r2SCAN + SOC predicts that cubic Tl2Pt2O7 in Fd-3m (remark: The undoped crystal's own electrons and holes change the coefficient by 10 μV/K or more up to 10¹⁹ per cm³ at 900 K, and the second set's often at heavier doping and lower temperature too. Those values hang on the gap, and on giving electrons and holes the same relaxation time. r2SCAN usually makes a gap too narrow. HSE06 gives these bands a gap of 1.70 eV) has a undoped Seebeck coefficient (600 K) of -414 μV/K and a undoped Seebeck coefficient (900 K) of -313 μV/K. r²SCAN predicts that Ca3MgCu2 in C2/m has an interband ε2 (3 eV) of 3.2 and an interband ε2 (5 eV) of 2.9. r²SCAN predicts that cubic Ag2TaSbO6 in Fm-3m has a calculated band gap of 2.36 eV. r²SCAN gives monoclinic V3Se4 in C2/m a bulk over shear modulus of 1.38, a longitudinal sound speed of 4.96 km/s, a transverse sound speed of 3.01 km/s, a mean sound speed of 3.33 km/s, a Debye temperature of 369 K and a minimum lattice thermal conductivity of 0.85 W/(m K). r2SCAN with HSE06 band edges gives O vacancy in Ba2LaTaO6 in P21/c (site 4e at 0.2 0.0 0.27, in the growth that favours it most) (remark: further charges may be stable) a formation energy with Fermi level in mid gap of -1.54 eV. PET-OMat-S (machine-learned potential) predicts that tetragonal CaPt2GaGe in I4mm has a formation energy of -0.77 eV/atom. r²SCAN predicts that the Sr 3d level in tetragonal Sr2Ti2Sb2OF2 in I4/mmm (reference: strontium, in space group 225) has a binding energy from the Fermi level of 134.10 eV, a binding energy shift of -0.10 eV, an initial state part of the shift of -1.14 eV and a screening part of the shift of 1.04 eV. r2SCAN+U+rVV10 predicts that monoclinic BaMnH2Cl8 in C2/m has an energy above hull of 58 meV/atom and a density of 2.84 g/cm³. r²SCAN gives cubic ScPdPtGa in F-43m a shear modulus of 27.0 GPa, a Young's modulus of 76.5 GPa, a Poisson ratio of 0.42, a density of 10.8 g/cm³, a hydrostatic bulk modulus of 155 GPa and a universal anisotropy index of 3.3. r²SCAN gives orthorhombic BaCaO4 in Cmme (2 + 2 superlattice) a volume of 14.5 Å³/atom. r²SCAN gives CrGa in P21 a density of 6.896 g/cm³, a mean distance to the nearest neighbour of 2.694 Å, a lattice constant a of 4.446 Å, a lattice constant b of 5.444 Å, a lattice constant c of 4.844 Å and a β of the conventional cell of 90.01 °. HSE predicts that rhombohedral KZn2PuCl8 in R-3 has a calculated least direct gap of 3.69 eV. diffusion Monte Carlo on cohesion (with LDA's fixed nodes) predicts that Sr2BeN2 in I4/mmm has a cohesive energy by diffusion Monte Carlo of 4.20 eV per atom. r²SCAN gives MnPd6Ag3 in P21/m a volume of 15.6 Å³/atom. r2SCAN+D3(BJ) gives trigonal Sn3SeS5 in P3m1 (+0.75% biaxial strain in the (0001) plane) a lowest optical phonon at the zone centre (negative if imaginary) of 21.67 cm⁻¹. r2SCAN+rVV10 shifted to the HSE06 gap predicts that hexagonal LiTcO4·3H2O in P63mc has a refractive index at 589 nm (across c) of 1.89 and a refractive index at 589 nm (along c) of 1.85. r²SCAN predicts that monoclinic HfZrAu6 in C2/m has a unscreened plasma energy of free electrons of 5.26 eV, a least unscreened plasma energy over polarisations of 4.50 eV, a lowest plasmon of 11.90 eV, a plasmonic quality −ε1/ε2 at 633 nm of 0.19, a sunlight absorbed by an opaque piece of 41 % and a daylight through a 10 nm film of 36 %. r²SCAN predicts that B20Co33Fe47 metallic glass (remark: a learned potential made the glass) has a density of 7.729 g/cm³, a mean coordination of 12.275, a mean bond length of 2.454 Å and a formation energy of 0.011 eV/atom. HSE06 + SOC predicts that electron transport in tetragonal HfZr2Pt4Sb4 in I-42m has a highest power factor over relaxation time (with a coefficient of at least 100 microvolt per K, 300 K) of 2.5 ×10¹⁰ W/(m K² s) and a highest power factor over relaxation time (with a coefficient of at least 100 microvolt per K, 600 K) of 26 ×10¹⁰ W/(m K² s). r²SCAN predicts that NbNiP in Pnma has a field gradient Vzz (Nb) of 3.31 ×10²¹ V/m², a field gradient's asymmetry (Nb) of 0.38, a quadrupole coupling size (Nb) of 25.6 MHz, a highest NQR line (Nb) of 4.22 MHz, a field gradient Vzz (Ni) of 1.66 ×10²¹ V/m² and a field gradient's asymmetry (Ni) of 0.28. r2SCAN+U gives trigonal MgMnAsO6 in P-31c (at 600 K) (remark: metallic, and in good metals electrons carry most of the heat; the lattice part leaves out scattering by electrons, so may be too high) a lattice thermal conductivity within one 100 nm grain (a) of 3.9 W/(m K), a lattice thermal conductivity within one 100 nm grain (b) of 3.9 W/(m K) and a lattice thermal conductivity within one 100 nm grain (c) of 2.0 W/(m K). HSE06 + SOC gives electrons in CaY2S4 in Pnma a Seebeck coefficient at 600 K (doping 1e+18 per cm³) of -511 μV/K, a Seebeck coefficient at 600 K (doping 1e+19 per cm³) of -314 μV/K and a Seebeck coefficient at 600 K (doping 1e+20 per cm³) of -136 μV/K. r2SCAN+rVV10 predicts that Pnnm FeSe2(010) on F-43m ScNiSb(110) has a work of separation of 1.71 J/m², a shortest distance across of 2.36 Å and an interface dipole of 1.01 eV. r²SCAN predicts that orthorhombic Ti2Ta2CoAl7 in Imm2 (-1% biaxial strain in the (001) plane) has a net magnetic moment of 0.10 μB/atom. r²SCAN gives rhombohedral ZnGeF6 in R-3 a bulk over shear modulus of 1.02, a longitudinal sound speed of 4.31 km/s, a transverse sound speed of 2.81 km/s, a mean sound speed of 3.08 km/s, a Debye temperature of 402 K and a minimum lattice thermal conductivity of 1.1 W/(m K). HSE gives monoclinic Fe2Ni3Ir2 in C2/m a calculated band gap of 0.00 eV. In experiments on unstrained Sr3Ti2O7 (I4/mmm), the band gap is 3.14 eV (powder, UV-visible diffuse reflectance). optB86b-vdW predicts that n = 2 Ruddlesden–Popper Sr3Ti2O7 (+2.25% shear strain between [100] and [001]) has a calculated band gap of 1.93 eV. optPBE-vdW gives Nb5Ir4Pd in P4/mmm a formation energy of -0.52 eV/atom. HSE gives monoclinic Au6SnGe2 in C2/m a calculated band gap of 0.00 eV. r2SCAN+rVV10 predicts that hexagonal LaZn5(11-21) on cubic LaP(100) has a shortest distance across of 2.40 Å and an interface dipole of 0.42 eV. r2SCAN + SOC gives tetragonal SrCa4Te5 in I4/mmm a undoped Seebeck coefficient (900 K) of -242 μV/K. r2SCAN+rVV10 predicts that orthorhombic Sb2S3(100) on perovskite KMgH3(110) has a work of separation of 0.481 J/m², a shortest distance across of 2.27 Å and an interface dipole of 0.317 eV.